Simulation summary

* rhombohedral Ba₃Ag₃Sb₂As [R32, rhombohedral]: hybrid DFT (HSE06) calculated band gap 0.5 eV
* rhombohedral Pb₂GaNbO₆ [R3, rhombohedral]: hybrid DFT (HSE06) calculated band gap 3.7 eV
* α-anhydrous beryllium sulfate, +2% biaxial strain in the (001) plane: HSE06@PBE calculated band gap 9.0 eV
* tetragonal WRhCo₂ [P4/mmm, tetragonal]: DFT (PBEsol) calculated band gap 0.0 eV
* rhombohedral yttrium orthoscandate [R3̄, rhombohedral]: hybrid DFT (HSE06) calculated band gap 6.2 eV; vs experiment: YScO3 (amorphous): band gap = 6.0 eV (film)
* trigonal Co₂NiSi₆ [P3̄m1, trigonal], (101̄0) surface, 6.5 Å film: DFT (LDA) calculated band gap 0.0 eV
* tetragonal GeVO₄ [I4₁md, tetragonal]: DFT (r2SCAN) calculated band gap 0.9 eV
* tetragonal Zn₄GeSiO₈ [I4̄, tetragonal], +1.5% uniaxial strain along [001]: HSE06@PBE calculated band gap 4.3 eV
* alpha-GeTe [R3m], +1% biaxial strain in the (0001) plane: DFT (PBE) calculated band gap 0.6 eV; vs experiment: unstrained GeTe (R3m): optical gap = 0.8 eV (crystalline, approximate absorption edge, probably Burstein-shifted above the true gap)
* In2(BF4)F [P-1]: hybrid DFT (HSE06) calculated band gap 2.5 eV
* orthorhombic PdGeS₃ [Pmma, orthorhombic]: r²SCAN+rVV10 calculated band gap 1.1 eV
* cubic sulfur tetrabromide [I4̄3m, cubic]: hybrid DFT (HSE06) calculated band gap 2.5 eV
* rhombohedral Ge₂I₃Br [R3̄m, rhombohedral]: hybrid DFT (HSE06) calculated band gap 2.4 eV
* rhombohedral AcWN₃ [R3c, rhombohedral]: DFT (r2SCAN) calculated band gap 1.3 eV
* orthorhombic SrSbBr [Fdd2, orthorhombic], (100) surface, 6.2 Å film: DFT (PBEsol) (remark: doubtful: the cells may differ in a second way, such as a distortion that only some of them made, so their differences needn't come from the stated change) calculated band gap 0.4 eV
* K [P63/mmc]: r²SCAN+rVV10 calculated band gap 0.0 eV; vs experiment: K (Im-3m): band gap = 0 eV (a metal, no gap)